Simulation summary

formula  space group  system  theory  remark  highest-frequency Γ mode without LO–TO splitting [cm⁻¹]  measured
tungsten molybdenum carbide (WMoC)  P3m1  -  PET-OMat-S (machine-learned potential)  without LO-TO splitting  616  -
scandium ruthenium niobium telluride (ScRu<sub>2</sub>NbTe<sub>2</sub>)  P-4m2  -  r²SCAN  without LO-TO splitting  258  -
chalcopyrite CdSnAs<sub>2</sub>  -  -  GGA-PBEsol  without LO-TO splitting  223  -
Na<sub>4</sub>Mg<sub>2</sub>SeS<sub>3</sub>  Fmm2  -  GGA-PBEsol  without LO-TO splitting  327  -
CaIrSi3  I4mm  -  GGA-PBEsol  without LO-TO splitting  391  -
RuAl intermetallic  P6<sub>3</sub>/mmc  -  PET-OMAD-S (machine-learned potential)  without LO-TO splitting  370  -
cubic perovskite CsCaF3  Pm-3m  -  GGA-PBEsol  without LO-TO splitting  368  -
rhodium sulfide (RhS<sub>2</sub>)  P4<sub>2</sub>/mnm  -  GGA-PBE  without LO-TO splitting  418  -
B2 ScCu  -  -  PET-OMAD-S (machine-learned potential)  without LO-TO splitting  195  -
In<sub>3</sub>AlP<sub>2</sub>As<sub>2</sub>  Pmm2  -  PET-OMAD-S (machine-learned potential)  without LO-TO splitting  377  -
fergusonite YNbO<sub>4</sub>  C2/c  -  GGA-PBEsol  without LO-TO splitting  801  highest zone-centre phonon 815 cm⁻¹ (M fergusonite (monoclinic), powder, Raman-active modes only, Raman spectroscopy)
GeAs<sub>2</sub>  Pnma  -  r²SCAN  without LO-TO splitting  281  -
scandium yttrium aluminum nitride (ScY<sub>2</sub>AlN<sub>4</sub>)  Cmmm  in the ScIn<sub>2</sub>AlN<sub>4</sub> lattice  GGA-PBEsol  without LO-TO splitting  757  -
PtCu<sub>3</sub> intermetallic  Pm-3m  [001] axis strained uniaxially by +1.2%  r²SCAN  without LO-TO splitting  233  -
SiS2  P41212  -  GGA-PBEsol  without LO-TO splitting  577  SiS2 (bulk chain structure of edge-sharing tetrahedra, Ibam): highest zone-centre phonon 630 cm⁻¹ (Raman)
SnMoSe4  I-4  -  PET-OMAD-S (machine-learned potential)  without LO-TO splitting  325  -
YSc2In2N5  Imm2  -1% biaxial strain in the (001) plane  LDA  without LO-TO splitting  613  -
cadmium zinc selenide (CdZn<sub>4</sub>Se<sub>5</sub>)  I-4m2  -  r²SCAN  without LO-TO splitting  236  -
B2 ScAg  -  [001] axis strained uniaxially by +1%  GGA-PBEsol  without LO-TO splitting  167  -
fluorite-type AuGa<sub>2</sub>  -  -  GGA-PBEsol  without LO-TO splitting  150  -
NbWAl6  Cmmm  -  GGA-PBEsol  without LO-TO splitting  400  -
hexagonal close-packed Re  -  (10-10) biaxial strain, ε = +1.5%  r²SCAN  without LO-TO splitting  116  -
rock-salt ZrC  -  -  PET-OMAD-S (machine-learned potential)  without LO-TO splitting  399  zone-centre TO phonon 13 THz (zone-centre optical mode, TO and LO not distinguished)
orthorhombic Y2TiO5  Pnma  -  r²SCAN  without LO-TO splitting  861  -
GeO2  Pa-3  -  r²SCAN  without LO-TO splitting  715  GeO2 (rutile-type, P42/mnm): highest zone-centre phonon 873 cm⁻¹ (300 K, micro-Raman spectroscopy)
WCo<sub>2</sub>Al intermetallic  P4/mmm  -  SevenNet-0 (machine-learned potential)  without LO-TO splitting  308  -
Al<sub>2</sub>PAs  P3m1  -  PET-OMAD-S (machine-learned potential)  without LO-TO splitting  409  -
NbRhCoAl  P4mm  -  MACE-MPA-0 (machine-learned potential)  without LO-TO splitting  305  -
LuIn3  Pm-3m  -  GGA-PBEsol  without LO-TO splitting  144  -
sodium lithium molybdenum oxide (NaLiMoO<sub>4</sub>)  Imma  -  r²SCAN  without LO-TO splitting  910  -
niobium tantalum carbide (NbTa<sub>2</sub>C<sub>3</sub>)  I4/mmm  -  r²SCAN  without LO-TO splitting  639  -
hafnium tungsten vanadium carbide (HfWVC<sub>2</sub>)  R3m  -  GGA-PBEsol  without LO-TO splitting  678  -